DFT results

LiBaP (P213) was studied in HSE06, where its theoretical Eg equals 2.3 eV.
Within HSE06, PbTe2Tl2 (R-3m) is found to have a theoretical Eg of 0.2 eV.
Measurements on PbBiO2I (alloy, I4/mmm) find a band gap of 2.39 eV (optical absorption edge). lead bismuth oxyiodide (Cmcm) was studied in HSE06, where its theoretical Eg equals 2.7 eV.
Within G0W0 with spin-orbit coupling, YAuO2 (R-3m) is found to have a theoretical Eg of 3.9 eV.
Within HSE06, Ba3SbBr3 (Pm-3m) is found to have a theoretical Eg of 1.6 eV.
Experimentally, SnS2 (CdI2 type, berndtite, P-3m1) at ambient pressure has a band gap of 2.2 eV. Within HSE06@PBE, 2H-tin(IV) sulfide (P-3m1) (at 6 GPa) is found to have a theoretical Eg of 1.5 eV.
Within HSEsol, defect chalcopyrite HgGa2Te4 (I-4) is found to have a theoretical Eg of 1.5 eV.
In the lab, unstrained AlN (adamantine, P63mc) shows a band gap of 6.2 eV (300 K). Within GW (G0W0@PBE), aluminum nitride (+3% strain applied along the [11-20] axis) is found to have a theoretical Eg of 5.5 eV.
Experiment gives unstrained BAs (zincblende, F-43m) a band gap of 1.82 eV. c-boron arsenide (+1.6% strain applied along the [001] axis) was studied in PBEsol, where its theoretical Eg equals 1.0 eV.
Within r2SCAN, Al2Cu9LiZn7 (R3m) is found to have a theoretical Eg of 0.0 eV.
Within r2SCAN, Ba3Nb2O12Tc2 (Amm2) is found to have a theoretical Eg of 1.0 eV.
Pb2MgS2Se (P3m1) was studied in PW91, where its theoretical Eg equals 0.5 eV.
B2LuO6Y (P-1) was studied in DD-r2SCANH with spin-orbit coupling, where its theoretical Eg equals 8.8 eV.
When BaSe (Fm-3m) is measured, the band gap is 3.6 eV. Within GW (G0W0@PBE), rocksalt barium selenide is found to have a theoretical Eg of 3.1 eV.
lead fluosilicate (R3) was studied in PBE, where its theoretical Eg equals 5.9 eV.
Within HSE06, Ni2Se3Tl (R-3m) is found to have a theoretical Eg of 0.8 eV.
As measured, unstrained MgO (Fm-3m) has a band gap of 7.67 eV (ground-state structure, not zinc-blende; at Γ). magnesia (biaxially strained by +2% in the (111) plane, cell otherwise fixed) was studied in PBE, where its theoretical Eg equals 4.3 eV.
Within HSE06@PBE, BeO2Zn (Pmn21) is found to have a theoretical Eg of 4.2 eV.
Within r2SCAN+rVV10, FH5O2 (P21/m) is found to have a theoretical Eg of 6.5 eV.
Within r2SCAN, ordered Cs0.75Rb0.25 (Fm-3m) (-2% isotropic strain within the (111) plane) is found to have a theoretical Eg of 0.0 eV.
When In0.5Ga0.5Sb (alloy, F-43m) is measured, the band gap is 0.34 eV. Within r2SCAN, CuAu-ordered In0.5Ga0.5Sb (P-4m2) is found to have a theoretical Eg of 0.0 eV.
AlBPSb (P3m1) (at 6 GPa) was studied in PBE0, where its theoretical Eg equals 1.9 eV.
Al3As4Ga4InSb4 (Pm) was studied in PBE, where its theoretical Eg equals 0.2 eV.
F6HfLiRb (Pnma) was studied in r2SCAN, where its theoretical Eg equals 8.2 eV.